DFT results

Q: What does r2SCAN with spin–orbit coupling give for Zr2FeCo in P4/mmm?
A: The spin magnetisation is 0.24 T.

Q: What does r2SCAN give for Ba6Mg7F26 in Immm?
A: The formation energy is -4.01 eV/atom.

Task: estimate the r2SCAN result for the (100) facet of Y2MnS4 in Cmc2_1 (Y2MnS4 termination above Y2MnS4).
Answer: surface energy 0.90 J/m2

Q: What does HSE06 give for SrCaSe2 in R-3m?
A: The computed least direct gap is 3.82 eV, the computed band gap with spin-orbit coupling is 2.85 eV and the computed least direct gap with spin-orbit coupling is 3.70 eV.

Q: What does HSE06 give for a Se self-interstitial in Zn2SeS in P-4m2?
A: The transition level above valence band (+2/+1) is 0.32 eV, the transition level below conduction band (+2/+1) is 2.44 eV, the transition level above valence band (+1/0) is 0.56 eV and the transition level below conduction band (+1/0) is 2.20 eV.

Task: estimate the r2SCAN result for ZrRhCu4 in F-43m.
Answer: field gradient Vzz (Zr) 0.00 ×10²¹ V/m², field gradient Vzz (Rh) 0.00 ×10²¹ V/m², field gradient Vzz (Cu) -0.80 ×10²¹ V/m², field gradient's asymmetry (Cu) 0.00, quadrupole coupling size (Cu) 4.24 MHz and highest NQR line (Cu) 2.12 MHz

Q: What does r2SCAN+U+rVV10 give for nickel tetrachloroaluminate in C2/c?
A: The elastic constant (C44) is 8.2 GPa, the elastic constant (C55) is 14.2 GPa, the elastic constant (C66) is 7.7 GPa, the elastic constant (C15) is -9.3 GPa, the elastic constant (C25) is -0.5 GPa and the elastic constant (C35) is -7.3 GPa.

Task: estimate the r2SCAN+rVV10 result for Na3PrTb2Te6 in C2/m (remark: 4f levels left out).
Answer: computed band gap 1.40 eV

Q: What does r2SCAN give for Y4PdSeS2 in P2/m?
A: The states at the Fermi level is 0.47 per eV per atom.

Task: estimate the SevenNet-0 (machine-learned potential) result for La2FeAlO6 in I4/m (remark: not the ground state).
Answer: lowest optical phonon at the zone centre (negative if imaginary) -105.4 cm⁻¹

Task: estimate the r2SCAN result for Pd2CuZn9 in P-1.
Answer: mean Bader charge (Pd) -0.56 e, mean Bader charge (Cu) -0.11 e and mean Bader charge (Zn) 0.14 e

Q: What does r2SCAN+rVV10 give for Ac2CoSi in R3m?
A: The computed band gap is 0.00 eV.

Q: What does PET-MAD-S 1.6 (machine-learned potential) give for Y2GeS in I-42d?
A: The volume is 31.8 Å³/atom.

Q: What does LDA give for the (100) facet of NbV6Mo2 in C2/m (9.1 Å slab)?
A: The density of states within about 0.2 eV of the Fermi level is 1.208 states/eV per atom.

Q: What does HSE06 give for CoFe2(PO4)3 in R-3c?
A: The sizes of the largest moments within atomic spheres (Fe) is 4.01 μB and the sizes of the largest moments within atomic spheres (Co) is 3.17 μB.

Q: What does r2SCAN give for Gd3SbO3 in C2/m?
A: The hole mass (along b) is 0.13 m_e, the hole mass (at 8° from [101]) is 4.0 m_e and the hole mass (along [10−1]) is 7.3 m_e.

Q: What does r2SCAN give for Zr2SiAsS2 in P-4m2?
A: The quadrupole coupling size (S) is 3.93 MHz and the highest NQR line (S) is 1.98 MHz.

Q: What does r2SCAN give for the (101) facet of SrZn2Ge2 in I4/mmm (Zn termination above Ge)?
A: The work function is 4.54 eV.

Task: estimate the r2SCAN result for Sc2HfGaC in P4/mmm.
Answer: formation energy -0.72 eV/atom

Task: estimate the r2SCAN+rVV10 result for Tl5Te3 in I4/mcm.
Answer: magnetic moment 0.00 μB/atom

Task: estimate the r2SCAN with HSE06 band edges result for a Ni monovacancy in BaNiO2 in Cmcm (remark: further charges may be stable).
Answer: transition level above valence band (-1/-2) 0.47 eV and transition level below conduction band (-1/-2) 2.21 eV

Task: estimate the r2SCAN with spin–orbit coupling result for TiMnCo in Imma.
Answer: spin magnetisation 0.88 T

Q: What does r2SCAN+U give for LiPb2NiO6 in P1?
A: The electron mass (at 8° from [1−10]) is 0.35 m_e, the electron mass (at 13° from [11−1]) is 0.39 m_e and the electron mass (at 18° from c) is 0.41 m_e.

Task: estimate the r2SCAN shifted to the HSE06 gap result for BaTi5O11 in P21/c.
Answer: refractive index at long wavelengths 2.23, electronic permittivity 4.99, refractive index at 589 nm 2.31, birefringence at long wavelengths 0.060, birefringence at 589 nm 0.065 and Abbe number 22

Q: What does r2SCAN+rVV10 give for BiPdScSe3 in P21/m?
A: The computed least direct gap is 0.17 eV and the computed band gap with spin-orbit coupling is 0.09 eV.

Q: What does r2SCAN+rVV10 give for La6BiAs3P2 in C2/m?
A: The states at the Fermi level is 0.050 per eV per atom.

Task: estimate the r2SCAN+rVV10 result for amorphous zinc indium tin gallium oxide (In/(Zn+In+Sn+Ga) = 0.28, Sn/(Zn+In+Sn+Ga) = 0.25, Ga/(Zn+In+Sn+Ga) = 0.07) (remark: a learned potential made the glass).
Answer: harmonic heat capacity (100 K) 0.187 J/(g K), harmonic heat capacity (150 K) 0.269 J/(g K), harmonic heat capacity (200 K) 0.332 J/(g K), harmonic heat capacity (250 K) 0.377 J/(g K), harmonic heat capacity (300 K) 0.410 J/(g K) and harmonic heat capacity (400 K) 0.451 J/(g K)

Q: What does r2SCAN give for Al4GeO8 in C2/m?
A: The percent change of axes for 1 percent of volume (a) is 0.53, the percent change of axes for 1 percent of volume (b) is 0.20 and the percent change of axes for 1 percent of volume (c) is 0.24.

Q: What does r2SCAN give for Ca2MgF6 in P4_2/mnm (at a temperature of 600 K)?
A: The lattice thermal conductivity is 2.8 W/(m K), the isotopically pure lattice thermal conductivity is 2.8 W/(m K), the lattice thermal conductivity in 100 nm grains is 2.6 W/(m K), the lattice thermal diffusivity is 0.99 mm²/s, the isochoric heat capacity is 2.84 MJ/(m³ K) and the heat capacity weighted anharmonic linewidth percent of frequency is 6.9.

Task: estimate the r2SCAN with spin–orbit coupling result for LaBiOS2 in P4/nmm (remark: The undoped crystal's own electrons and holes change the coefficient by 10 μV/K or more up to 10¹⁸ per cm³ at 600 K and up to 10¹⁹ at 900 K, and the second set's often at heavier doping and lower temperature too. Those values, of which some even have their sign reversed, hang on the gap, and on giving electrons and holes the same relaxation time. r2SCAN usually makes a gap too narrow. HSE06 gives these bands a gap of 0.68 eV).
Answer: undoped Seebeck coefficient (300 K) -200 μV/K, undoped Seebeck coefficient (600 K) -134 μV/K and undoped Seebeck coefficient (900 K) -128 μV/K

Q: What does r2SCAN give for SrCa8Mg4 in I4/mmm?
A: The resistivity times mean free path along worst axis is 26.1 ×10⁻¹⁶ Ω m² and the spin polarisation of current is -6 %.

Q: What does r2SCAN+D3(BJ) give for C10H8Cl2CuI2N2 in P-1 (under uniaxial strain of +1% in the [100] direction)?
A: The lattice constant a is 4.076 Å, the lattice constant b is 8.350 Å, the lattice constant c is 10.05 Å, the density is 2.686 g/cm³, the mean distance to the nearest neighbour is 1.341 Å and the shortest distance from C to its first shell of neighbours is 1.081 Å.
Experimentally, C10H8Cl2CuI2N2 (P-1) has a = 4.01, b = 8.489, c = 10.14 Å (single crystal, 120 K, single-crystal X-ray diffraction, on the paper's own axes).